MnFe6In3GaTiO18 [Pc]; r2SCAN+U; magnetisation μ₀M with spins free to rotate: 0.02 T; net magnetic moment per magnetic atom with unconstrained spin directions: 0.07 Bohr magnetons
InGa2Al3Sb6 [P3m1], at 2 GPa; DFT-HSE06; lowest optical phonon frequency at Γ (imaginary shown as negative): 29.58 1/cm
RbTaCl6 [C2/c], at 300 kelvin; r2SCAN+rVV10; κ_L,a: 0.48 W m-1 K-1; lattice thermal conductivity κ_l in the b direction: 0.42 W m-1 K-1; κ_ph ∥ c: 0.44 W m-1 K-1
CaLaCuSe2S [Cmcm]; HSE06 + SOC; thermoelectric power of the undoped crystal at 900 K: -480 uV/K
La21Fe8C12Bi7 [Fm-3m]; DFT-r2SCAN; maximum sphere-projected spin moment: 2.01 Bohr magnetons; ΔE (lowest non-altermagnetic order minus lowest altermagnetic order): -2.4 meV per magnetic atom
YPSe3S [P-1], (010)-oriented surface, terminated by half a plane of S over Y, from the bulk band edges; DFT-HSE06; CBM depth below vacuum: 4.41 eV
BaVF7 [P21/m]; DFT-r2SCAN; vibrational Helmholtz free energy at 50 K: 55 meV per atom; vibrational Helmholtz free energy at 100 K: 51 meV per atom; vibrational Helmholtz free energy at 200 K: 37 meV per atom; vibrational Helmholtz free energy at 298 K: 15 meV per atom; vibrational Helmholtz free energy at 600 K: -92 meV per atom; vibrational Helmholtz free energy at 1000 K: -289 meV per atom
Nb (110) bonded to AlN (10−10); r2SCAN+rVV10 with HSE06 band edges; electron Schottky barrier: 2.72 eV
La2IrPt [P-3m1]; DFT-r2SCAN; unscreened intraband plasma energy: 4.51 eV; minimum principal-axis bare plasma energy ħω_p,min: 3.72 eV; lowest plasmon energy ħω_pl: 9.10 eV; α_s (opaque sample): 51 %; daylight transmittance of a 10 nm film: 42 %; width of the photon-energy range with hyperbolic dispersion: 0.00 eV
TaNb2Si2 [P4/mbm]; HISS; density of states within about 0.2 eV of the Fermi energy: 0.426 states/eV per atom
Mo2O3 [R-3c]; Boltzmann equation in the hybrid HSE06 (remark: without scattering by electrons); ratio of maximum to minimum directional lattice thermal conductivity at 300 K from the Boltzmann transport equation with HSE06: 1.39; κ_L along the lowest-κ_L direction (HSE06, 300 K): 42.75 W m-1 K-1; orientationally averaged κ_ph at T = 300 K from the BTE with HSE06 force constants: 48.27 W m-1 K-1
CaGe2O5 [P-1], O vacancy, site 2i at 0.07 0.93 0.25; r2SCAN with HSE06 band edges (remark: further charges may be stable); 0–0 transition energy for hole capture starting from charge state 0: 2.81 eV; relaxation energy for hole capture in charge state 0: 1.45 eV; ⟨ħω⟩ (h⁺ capture, initial q = 0): 51 meV; lower bound on the Huang–Rhys factor S for hole capture in charge state 0: 28.4; ΔE_b (classical, nonradiative hole capture, q = 0): 0.32 eV; E_em (radiative h⁺ capture, initial charge 0): 1.36 eV
NiInF6 [P-1], at 600 kelvin; r2SCAN+U; cubic-to-harmonic force ratio in percent at classical thermal displacements: 28; % of heat-carrying phonon scattering from 4ph processes: 19; Wigner coherence term as a percentage of total κ_L: 18
SrSb2 [P21/m], p-type carriers; r2SCAN + SOC (remark: The undoped crystal's own electrons and holes change the coefficient by 10 μV/K or more up to 10¹⁹ per cm³ at 300 K, up to 10²⁰ at 600 K and up to 10²⁰ at 900 K, and the second set's often at heavier doping and lower temperature too. Those values, of which some even have their sign reversed, hang on the gap, and on giving electrons and holes the same relaxation time. r2SCAN usually makes a gap too narrow. HSE06 gives these bands a gap of 0.07 eV); peak thermoelectric power factor per relaxation time at 300 K: 8.4 ×10¹⁰ W/(m K² s); peak thermoelectric power factor per relaxation time at 600 K: 20 ×10¹⁰ W/(m K² s); peak thermoelectric power factor per relaxation time at 900 K: 24 ×10¹⁰ W/(m K² s)
BaY2ZnO5 [Pnma]; r2SCANh; theoretical E_g: 4.53 eV
cubic Sc2O3 [Ia-3], H on O's site; DFT-HSE06; ε(1+/0) − E_v: 5.11 eV; E_c − ε(1+/0): 0.61 eV; ε(0/1-) − E_v: 5.43 eV; E_c − ε(0/1-): 0.29 eV
Ti [Cmcm]; DFT-r2SCAN; optical reflectivity R at 450 nm: 56 %; optical reflectivity R at 550 nm: 56 %; optical reflectivity R at 633 nm: 59 %; optical reflectivity R at 650 nm: 59 %
CoAl3 [P42/mnm]; DFT-r2SCAN; B_0: 120 GPa
NbZr2TiN4 [Pmm2]; DFT-r2SCAN; E_f: -1.68 eV per atom
PtTe [R-3m]; r2SCAN+D3; lattice parameter a: 3.962 Å; cell length c: 20.110 Å [lab value: a = 3.961, c = 19.815 Å (ZrCl-type rhombohedral, 200 K, hexagonal setting, single crystal x-ray diffraction)]
Cs5Am2S4ICl8 [Immm]; r2SCAN+rVV10; theoretical smallest valence-to-conduction band separation at the same k-point: 0.63 eV; theoretical band gap including spin-orbit coupling: 0.54 eV
GdRuSi [P4/nmm]; DFT-r2SCAN; N(E_F): 0.48 per eV per atom
Pd4Al3In5 [P-43m]; DFT-HSE06 (remark: doubtful: it includes the strain energy of another functional's geometry); E_f: -0.55 eV per atom
BaIrGa6 [P4/mmm]; DFT-PBEsol; volume: 19.6 Å^3/atom
CsTmS2 [R-3m], interstitial Cs (Cs_i), in the growth environment that most promotes this defect; r2SCAN+rVV10 with HSE06 band edges; formation energy with the Fermi level at midgap: 2.53 eV
NaAg2YBr6 [R3]; r2SCAN+rVV10; energy separation ΔE to the next valence band: 0.00 eV
WCl6 [R-3]; DFT-HSE06; theoretical E_g: 2.95 eV
CaBi6V4O20 [P-1], O vacancy defect (Va_O), Wyckoff position 2i (0.06, 0.81, 0.42); r2SCAN with HSE06 band edges (remark: further charges may be stable); photoluminescence linewidth at 300 K for recombination of a valence-band hole with the defect in charge state +1: 0.58 eV
Ta4CuGa [I422], Co incorporated on the Cu sublattice (Co_Cu), site fraction 1/4; DFT-PBEsol; substitution energy E_sub: -0.57 eV
μ-Mo6Co7; DFT-r2SCAN; density ρ: 9.84 g/cm^3; formation energy ΔE_cp relative to the most competing phases: 82 meV per atom; crystal binding energy relative to isolated atoms: 5.04 eV per atom; DOS at E_F: 0.86 per eV per atom
CaLa2VO6 [P21/c]; r2SCAN+U; E_VBM − E_VBM(opposite spin): 1.54 eV; E_CBM(opposite spin) − E_CBM: 0.67 eV
AuAg4In [P3m1], (11-20)-oriented surface, 7.4 Å thick; DFT-r2SCAN; E_vac − E_F: 4.22 eV